DFT results

Sr4Al5Ge6 in Cmc2_1, #36 was studied in DFT (r2SCAN), where its PDOS(EF) of strontium 4d orbitals per eV per atom of Sr equals 0.20, its PDOS(EF) of aluminum 3p orbitals per eV per atom of Al equals 0.16, its PDOS(EF) of germanium 4s orbitals per eV per atom of Ge equals 0.052 and its PDOS(EF) of germanium 4p orbitals per eV per atom of Ge equals 0.18.
Within SevenNet-l3i5 (machine-learned potential), Cu2CoHfSe4 in I-42m, #121 is found to have a GH of 7.51 GPa, an isotropic Young's modulus in the Voigt–Reuss–Hill (VRH) scheme of 21.44 GPa, a maximum phonon frequency at Γ (simulation cell) of 208.4 cm-1 and a νH of 0.428.
Within r2SCAN+rVV10, P-4m2 CdZnTe2(100) [zincblende (110)] on P-4m2 InGaSb2(112) [zincblende (110)], fit 3 (remark: not checked against measurements) is found to have a barrier height for holes going from the film to the substrate of -0.66 eV and a barrier height for electrons going from the substrate to the film of 0.61 eV.
Within DFT (r2SCAN), YFe4In in F-43m, #216 is found to have a PDOS(EF) of yttrium 4d orbitals per eV per atom of Y of 0.29, a PDOS(EF) of iron 3d orbitals per eV per atom of Fe of 0.42, a PDOS(EF) of indium 5s orbitals per eV per atom of In of 0.013 and a PDOS(EF) of indium 5p orbitals per eV per atom of In of 0.40.
NbPtAl in P63/mmc was studied in DFT (r2SCAN), where its density of states at the Fermi level equals 0.61 per eV per atom.
Within rev-vdW-DF2, a sheet of BiSbTe3 in R3m, #160 (layer count 1) is found to have an energy of cleavage of 0.36 J/m².
C on Al's site next to Zr on Al's site in α-Al2O3 in R-3c was studied in hybrid DFT (HSE06) (remark: C_Al–Zr_Al(-3) has rearranged away from the named sites; the host may rearrange around C_Al–Zr_Al(-3); the host may rearrange around C_Al(-3)), where its Eb for C_Al[-3] + Zr_Al[0] → (C_Al–Zr_Al)[-3] (energy cost of separating the pair) equals 2.90 eV.
Within r2SCAN+U, Fe12ThO20 in F23, #196 is found to have a theoretical smallest valence-to-conduction band separation at the same k-point of 2.86 eV.
3C-SiC in F-43m was studied in SCAN, where its elastic constant C33 equals 414 GPa, its elastic constant C44 equals 262 GPa and its elastic constant C66 equals 262 GPa. When it is measured, the C44 is 256 GPa (zinc blende (3C, beta), quoted earlier experiment).
Within r2SCAN+rVV10 and r2SCAN, ordered GeTe0.5Se0.5 in Pmc2_1, #26 is found to have a k²_max (thickness-shear mode) of 49.5 %, a maximum clamped-film piezoelectric constant e31,f of 6.11 C/m² and a largest energy harvesting figure of merit e31,f²/ε of 21.1 GPa.
In3Sb5O12 in I-43m, #217 was studied in DFT (r2SCAN), where its theoretical bandgap energy equals 2.93 eV.
YBi2ScO8 in C2/c, #15 was studied in DFT (r2SCAN), where its ΔHf equals -2.17 eV per atom.
Within DFT (r2SCAN), Mg2SnF6 in P-31m, #162 is found to have an isochoric specific heat capacity (298 K) of 0.681 J/(g K).
Within r2SCAN+rVV10, La4AuPS2 in P2/m, #10 is found to have a stiffness matrix element C11 of 113 GPa, a stiffness matrix element C12 of 51.5 GPa, a stiffness matrix element C13 of 64.1 GPa, a stiffness matrix element C22 of 116 GPa, a stiffness matrix element C23 of 62.3 GPa and a stiffness matrix element C33 of 106 GPa.
Within DFT (r2SCAN), Ta6VPt in Pm-3, #200 is found to have a PDOS(EF) of tantalum 5d orbitals per eV per atom of Ta of 0.70, a PDOS(EF) of vanadium 3d orbitals per eV per atom of V of 1.38 and a PDOS(EF) of platinum 5d orbitals per eV per atom of Pt of 0.25.
Within r2SCAN + spin-orbit coupling, holes in SrAgTeF in P4/nmm, #129 is found to have a thermopower S with 1e+18 carriers/cm³ at 300 K of 491 μV/K, a thermopower S with 1e+19 carriers/cm³ at 300 K of 294 μV/K, a thermopower S with 1e+20 carriers/cm³ at 300 K of 110 μV/K and a thermopower S with 1e+21 carriers/cm³ at 300 K of 46 μV/K.
In6IrSe2S in P1, #1 was studied in r2SCAN+rVV10 (remark: metallic, and in good metals electrons carry most of the heat), where its K/μ equals 2.67, its P-wave velocity VP equals 3.05 km s⁻¹, its vt equals 1.53 km s⁻¹, its average elastic wave velocity vm equals 1.71 km s⁻¹, its Debye temperature TD equals 170 K and its glass limit of κ_lat equals 0.38 W/(m·K).
L21 Co2ZrAl was studied in DFT (r2SCAN), where its magnetic moment equals 0.00 μ_B/atom. As measured, it has a saturation moment per atom of 0.152 μB (L2_1).
InUS4 in P2/m, #10 was studied in r2SCAN+rVV10 shifted to the HSE06 gap, where its theoretical excess of the optical onset over the energy gap equals 0.50 eV, its lowest photon energy with direct absorption coefficient α_dir ≥ 10 μm⁻¹ equals 3.25 eV, its direct optical absorption coefficient α at λ = 589 nm equals 0.00 per μm and its ideal solar cell efficiency η (thickness L = 0.5 μm, direct absorption) equals 6.3 %.
γ-Ca2SiO4 was studied in hybrid DFT (HSE06), where its theoretical bandgap energy equals 5.93 eV.
NiCuIn in F-43m (on the lattice of NiAuIn) was studied in MS2, where its electronic density of states near the Fermi level (within about 0.2 eV) equals 0.563 states/eV per atom, its ⟨vF⟩ equals 6.776 10⁵ m/s and its maximum spin magnetic moment on a single atom equals 0.000 Bohr magnetons.
La3AgAl in C2/m was studied in DFT (r2SCAN), where its magnetization equals 0.024 T and its spin polarization P at the Fermi energy equals 8 %.
Within r2SCAN+rVV10, P63/mmc Hf(0001) on P4/nmm ThOTe(001) is found to have a shortest interfacial contact distance of 2.78 Å and an interface dipole Δ of 0.02 eV.
Within DFT (r2SCAN), TaHf7N4 in P3m1, #156 (under biaxial strain of +1.6% in the (0001) plane) is found to have a strain along the (0001) plane normal of -0.869 %.